{"compound": "cubic Ti2NbAu", "space_group": "Fm-3m, no. 225", "method": "SevenNet-0 (machine-learned potential)", "longitudinal wave speed cL in a polycrystal [km/s]": 4.095, "transverse wave speed cT in a polycrystalline solid [km/s]": 0.624, "Debye temperature from elastic constants [K]": 82.40}
{"compound": "triclinic C18H10F4", "space_group": "P-1, no. 2", "method": "r2SCAN+rVV10", "electron effective mass at 5° from the a axis [m0]": 1.9, "electron effective mass at 7° from the normal to the ac plane [m0]": 4.9, "electron effective mass me* at 2° from the (001) normal [m0]": 46}
{"compound": "monoclinic LiSeO3F", "space_group": "C2/m, no. 12", "method": "PBEsol0", "theoretical minimum direct energy gap [eV]": 6.635}
{"compound": "cubic MoCrMnGa", "space_group": "F-43m, no. 216", "method": "r²SCAN", "4d orbital population per Mo atom (occupied states)": 5.4, "DOS-weighted average of E − EF over occupied Mo 4d states [eV]": -2.70, "3d orbital population per Cr atom (occupied states)": 5.0, "DOS-weighted average of E − EF over occupied Cr 3d states [eV]": -2.17, "3d orbital population per Mn atom (occupied states)": 5.6, "DOS-weighted average of E − EF over occupied Mn 3d states [eV]": -2.89}
{"compound": "WReS2Te2", "space_group": "P-3m1", "method": "HSE06+D3(BJ)", "density of electronic states g(E) within roughly 0.4 eV on either side of the Fermi level [states/eV per atom]": 0.312}
{"compound": "rhombohedral Li2Si", "space_group": "R-3m, no. 166", "method": "r²SCAN", "shortest Si–Si distance [angstrom]": 2.27, "nearest-neighbour bond length d(Li–Si) [angstrom]": 2.61}
{"compound": "tetragonal Sr2CrSbO6", "space_group": "I4/m, no. 87", "method": "r2SCAN+U", "mean Bader basin volume V_Bader of Sr [Å^3]": 15.5, "mean Bader basin volume V_Bader of Cr [Å^3]": 7.6, "mean Bader basin volume V_Bader of Sb [Å^3]": 8.4, "mean Bader basin volume V_Bader of O [Å^3]": 12.6}
{"compound": "Heusler Ni2HfAl(211) slab", "system": "spin-restricted", "method": "GGA-PBEsol", "vacuum work function [eV]": 3.93}
{"compound": "monoclinic Ta4BSe5", "space_group": "C2/m, no. 12", "method": "r²SCAN", "resistivity × MFP, worst axis [×10⁻¹⁶ Ω m²]": 193}
{"compound": "Zn3SeTe2", "space_group": "P63mc", "method": "Stillinger-Weber (force field)", "elastic tensor component C44 [GPa]": 25.22, "isotropic Poisson ratio (VRH)": 0.321, "longitudinal wave speed cL in a polycrystal [km/s]": 4.399, "transverse wave speed cT in a polycrystalline solid [km/s]": 2.260, "Debye temperature from elastic constants [K]": 252.8}
{"compound": "non-crystalline SiAlOxNy (Si:Al = 66:34, O:N = 68:32)", "method": "r²SCAN", "remark": "a learned potential made the glass", "per-atom formation energy [eV per atom]": -2.296}
{"compound": "tetragonal vanadyl arsenate", "space_group": "P4/nmm, no. 129", "system": "with the lattice vectors of VPO5", "method": "HSE06+D3", "avg. NN distance rNN [angstrom]": 1.641, "As-site bond length averaged over the 4 nearest neighbours [angstrom]": 1.671}
{"compound": "rhombohedral Ti2V2W3", "space_group": "R-3m, no. 166", "method": "r²SCAN", "ε2^inter(0.5 eV)": 89, "ε2^inter(0.75 eV)": 59, "ε2^inter(1 eV)": 43, "ε2^inter(1.25 eV)": 30, "ε2^inter(1.5 eV)": 25, "ε2^inter(2 eV)": 20}
{"compound": "CsAg4Mn3Cl12", "space_group": "R32", "method": "r2SCAN+U+rVV10", "magnetic moment [μ_B/atom]": 0.70}
{"compound": "ScIr2Ga", "space_group": "Fm-3m", "system": "+1% biaxial strain in the (110) plane", "method": "SCAN+rVV10", "atomic volume [Å^3/atom]": 14.7}
{"compound": "orthorhombic BeAg2I2Br2", "space_group": "Fmm2, no. 42", "method": "r²SCAN", "enthalpy of formation [eV per atom]": -0.72}
{"compound": "YTaCo4B4", "space_group": "P4/mmm", "method": "r²SCAN", "mean interband ε″ (800–2500 nm)": 29}
{"compound": "tetragonal TiTa2W", "space_group": "P4/mmm, no. 123", "method": "r²SCAN", "magnetic moment [μ_B/atom]": 0.00}
{"compound": "triclinic Fe13Ge2", "space_group": "P-1, no. 2", "method": "r2SCAN, from the Fermi surface", "mean plasma energy ħω_p [eV]": 4.03}
{"compound": "HfMn6Ge6", "space_group": "P6/mmm", "system": "dilute As solute", "method": "r²SCAN", "remark": "it replaces Ge", "E_sol at the solubility limit [eV]": 0.56, "solute-induced volume change [Å³ per solute atom]": 1.5, "magnetic moment m of the solute [μ_B]": 0.1}
{"compound": "Zr8Au", "space_group": "I4/mmm", "method": "r²SCAN", "atomic volume [Å^3/atom]": 22.3}
{"compound": "rhombohedral InSnTe", "space_group": "R-3m, no. 166", "method": "HSE06 with spin–orbit coupling", "intrinsic a-axis conductivity normalised by the relaxation time τ at 300 K [×10¹⁸ per Ω m s]": 0.0073, "intrinsic a-axis conductivity normalised by the relaxation time τ at 600 K [×10¹⁸ per Ω m s]": 0.16, "intrinsic a-axis conductivity normalised by the relaxation time τ at 900 K [×10¹⁸ per Ω m s]": 0.60, "intrinsic c-axis conductivity per unit relaxation time (σc/τ) at T = 300 K [×10¹⁸ per Ω m s]": 0.024, "intrinsic c-axis conductivity per unit relaxation time (σc/τ) at T = 600 K [×10¹⁸ per Ω m s]": 0.39, "intrinsic c-axis conductivity per unit relaxation time (σc/τ) at T = 900 K [×10¹⁸ per Ω m s]": 1.2}
{"compound": "orthorhombic Pr2Co2Al", "space_group": "Immm, no. 71", "experiment": "volume = 20.26 Å³/atom (diffraction)", "method": "r²SCAN", "atomic volume [Å^3/atom]": 21.0}
{"compound": "monoclinic americium disulfide", "space_group": "P21/c, no. 14", "method": "r²SCAN", "magnetic moment [μ_B/atom]": 2.00}